Simulation summary

crystal; symmetry; system; experiment; method; volume [Å^3/atom]
B2 cobalt aluminide; -; -; -; GGA-PBE; 11.6
ScAg2; No. 139; -; -; optB86b-vdW; 18.4
LiAl2B6; No. 191; -; -; GGA-PBE; 8.4
RbCuBr2Cl3; No. 15; -; -; r2SCAN+rVV10; 28.4
IrB; P63/mmc; no spin; -; r²SCAN; 10.8
ordered SnSe0.5S0.5; No. 26; -; -; HSE06+D3; 24.5
LuPt3B2; No. 191; -; -; GGA-PBE; 14.1
Lu2PI; No. 166; -; -; r²SCAN; 25.0
Tl3NiO6; No. 36; -; -; r2SCAN+U; 13.4
perovskite potassium trifluorozincate; -; -; volume 13.29 Å³/atom (diffraction); GGA-PBEsol; 13.4
Ca5NiZn2; No. 69; -; -; r²SCAN; 27.8
AlCu; No. 194; -; AlCu (C2/m): volume 14.03 Å³/atom (diffraction); r²SCAN; 15.0